Simulation summary

With DFT (r2SCAN), we obtain for V_Mg^{0} in Au2Mg3Sn (P4/mmm) a M_tot(with vacancy) − M_tot(pristine) of 0.00 μB. With DFT (r2SCAN), we obtain for Sc3FePd2 (P4/mmm) a D_calc of 6.44 g/cc. With r2SCAN+rVV10, we obtain for Cl12Cs4PbSn3 (Im-3m) a calculated band gap in the presence of spin-orbit coupling of 0.49 eV. With vdW-DF2, we obtain for cyanospinel potassium mercuricyanide a cell volume per atom of 25 Å³/atom. Measurements on it find a volume of 23.61 Å³/atom (diffraction).